Calculated properties

[r2SCAN+U+rVV10] SrV2O5 in #59: highest magnetic moment on any atom = 0.71 μB, saturation magnetization = 0.00 T, FM stabilisation energy against the most favourable competing order = -18 meV per magnetic atom
[optB86b-vdW] Ca2Ti in #13 (remark: the magnetic order is undecided): highest magnetic moment on any atom = 1.46 μB, saturation magnetization = 0.00 T, absolute DOS spin polarization at E_F = 0.00 %, FM stabilisation energy against the most favourable competing order = -2 meV per magnetic atom
[r2SCAN] thorium monoantimonide in #221 (remark: the magnetic order is undecided): highest magnetic moment on any atom = 0.36 μB, saturation magnetization = 0.14 T, absolute DOS spin polarization at E_F = 1 %, FM stabilisation energy against the most favourable competing order = 4 meV per magnetic atom
[r2SCAN] La2MgCo2 in #127: highest magnetic moment on any atom = 1.57 μB, saturation magnetization = 0.00 T, absolute DOS spin polarization at E_F = 0.00 %, FM stabilisation energy against the most favourable competing order = -63 meV per magnetic atom
[r2SCAN] copper difluoride in #61: highest magnetic moment on any atom = 0.74 μB, saturation magnetization = 0.00 T, FM stabilisation energy against the most favourable competing order = -23.2 meV per magnetic atom [experiment: CuF2 (P21/c): ordered moment 0.75 μB (for Cu, at 1.9 K, by neutron diffraction, on a powder)]
[r2SCAN+U] PbCo2(HPO3)3 in R3m: highest magnetic moment on any atom = 2.64 μB, saturation magnetization = 0.00 T, FM stabilisation energy against the most favourable competing order = -3 meV per magnetic atom
[r2SCAN] In2RuO5 in C2/m: highest magnetic moment on any atom = 1.08 μB, saturation magnetization = 0.00 T, FM stabilisation energy against the most favourable competing order = -34 meV per magnetic atom
[r2SCAN+rVV10] Mn6SnPo4 in #139: highest magnetic moment on any atom = 4.29 μB, saturation magnetization = 0.00 T, FM stabilisation energy against the most favourable competing order = -285 meV per magnetic atom
[r2SCAN] MnSiN2 in Pna21: highest magnetic moment on any atom = 3.87 μB, saturation magnetization = 0.00 T, FM stabilisation energy against the most favourable competing order = -264 meV per magnetic atom
[r2SCAN] LiEu2YS4 in #62 (remark: the magnetic order is undecided): highest magnetic moment on any atom = 6.74 μB, saturation magnetization = 0.86 T, absolute DOS spin polarization at E_F = 92 %, FM stabilisation energy against the most favourable competing order = 3 meV per magnetic atom
[r2SCAN] Mo3Al4B2 in #63: highest magnetic moment on any atom = 0.54 μB, saturation magnetization = 0.00 T, absolute DOS spin polarization at E_F = 0.00 %, FM stabilisation energy against the most favourable competing order = -20 meV per magnetic atom
[r2SCAN] MgMnTe2 in P-4m2: highest magnetic moment on any atom = 4.39 μB, saturation magnetization = 0.00 T, FM stabilisation energy against the most favourable competing order = -53 meV per magnetic atom
[r2SCAN] CsSrFe4As4 in #123: highest magnetic moment on any atom = 2.91 μB, saturation magnetization = 0.00 T, absolute DOS spin polarization at E_F = 0.00 %, FM stabilisation energy against the most favourable competing order = -242 meV per magnetic atom